Computed values

B2 MgAu (No. 221) by GGA-PBE → volume per atom 18 Å³ per atom [observed: volume 17.48 Å³/atom (diffraction)]
cesium nitrite (No. 4) by r²SCAN+rVV10 → volume per atom 19 Å³ per atom
BN (F-43m), +1% biaxial strain in the (001) plane by GGA-PBEsol → volume per atom 6 Å³ per atom [observed: unstrained BN (F-43m): volume 5.91 Å³/atom (diffraction)]
magnesium carbonate (No. 155) by HSE06 → volume per atom 10 Å³ per atom [observed: MgCO3 (R-3c): volume 9.29 Å³/atom (diffraction)]
Po3TeO9 (No. 148) by r²SCAN+rVV10 → volume per atom 14 Å³ per atom
RuRhIn2 (Fm-3m), no spin by r²SCAN → volume per atom 16 Å³ per atom
CuAu-I GaAlAs2, uniaxial strain ε = -2.4% along [001] by GFN1-xTB (tight binding) → volume per atom 23 Å³ per atom
ClO2 (P-1) by r²SCAN+D4 → volume per atom 17 Å³ per atom
Y2P (No. 166) by r²SCAN+rVV10 → volume per atom 27 Å³ per atom
Ta2RhAl5 (No. 123) by PET-OMat-S (machine-learned potential) → volume per atom 16 Å³ per atom
WB6 (No. 58) by GGA-PBE → volume per atom 8 Å³ per atom
Zr2PN (P63/mmc) by r²SCAN → volume per atom 15 Å³ per atom
La2AcIn (No. 123) by r²SCAN+rVV10 → volume per atom 34 Å³ per atom
LaY2Ir9 (No. 166) by r²SCAN → volume per atom 18 Å³ per atom
Li6Tl2Si (No. 65) by r²SCAN → volume per atom 19 Å³ per atom
calcium carbide (No. 139), at 10 GPa by SCAN → volume per atom 14 Å³ per atom [observed: CaC2 (P-1) at ambient pressure: volume 16.32 Å³/atom (diffraction)]
Fe2NiPd4Au (No. 123) by r²SCAN → volume per atom 14 Å³ per atom
rock salt tin(II) telluride (No. 225), at 6 GPa by GGA-PBEsol → volume per atom 28 Å³ per atom [observed: SnTe (Fm-3m) at ambient pressure: volume 31.45 Å³/atom (diffraction)]
platinum (No. 225) by vdW-DF-cx → volume per atom 15 Å³ per atom [observed: volume 15.08 Å³/atom (diffraction)]
bcc tantalum by PBE+SOC → volume per atom 18 Å³ per atom [observed: volume 18.06 Å³/atom (diffraction)]
vacancy-ordered double perovskite rubidium hexaiodopalladate by r²SCAN+rVV10 → volume per atom 38 Å³ per atom [observed: volume 38.87 Å³/atom (diffraction)]
hcp silver, at 3 GPa by LDA → volume per atom 16 Å³ per atom [observed: Ag (P63/mmc) at ambient pressure: volume 17.81 Å³/atom (diffraction)]
stannite-type Cu2CdSnTe4 by r²SCAN → volume per atom 30 Å³ per atom
SrMgSi (No. 62) by r²SCAN → volume per atom 25 Å³ per atom